Computed values

Crystal & Symmetry & Theory & Result & experiment \\
\hline
SrPd3In2 & P6/mmm & r2SCAN & energy above the ground-state hull 20 meV/atom; cohesive energy of the solid 3.85 eV atom⁻¹; electronic density of states at the Fermi level N(E$_F$) 0.22 per eV per atom; bare electronic specific heat coefficient γ 3.12 mJ/(mol K²); mass density 8.33 g/cc & - \\
CaRh2Cu4 & I4/mmm & r2SCAN & energy above the ground-state hull 80 meV/atom; cohesive energy of the solid 4.19 eV atom⁻¹; electronic density of states at the Fermi level N(E$_F$) 0.52 per eV per atom; bare electronic specific heat coefficient γ 8.61 mJ/(mol K²); mass density 8.14 g/cc & - \\
Ir2ZrIn & I4/mmm & r2SCAN & energy above the ground-state hull 0.0 meV/atom; cohesive energy of the solid 6.31 eV atom⁻¹; electronic density of states at the Fermi level N(E$_F$) 0.23 per eV per atom; bare electronic specific heat coefficient γ 2.20 mJ/(mol K²); mass density 14.35 g/cc; formation energy with SOC -0.707 eV atom⁻¹ & - \\
2H-MoS2 & P63/mmc & r²SCAN+rVV10 & mean atomic volume V$_{at}$ (T = 300 K) 18.37 Å³ per atom; density ρ at room temperature 4.82 g/cc; static bulk modulus B$_0$ 35 GPa; bulk modulus B at 0 K 34 GPa; bulk modulus B at room temperature 32 GPa; C$_p$(300 K) 62.7 J/(mol K) & volume = 17.86 Å³/atom (diffraction), density = 5.06 g/cm³ (hexagonal, molybdenite, 288 K), bulk modulus = 53.4 GPa, heat capacity = 63.6 J/(mol K) (molybdenite, C7, 298.15 K) \\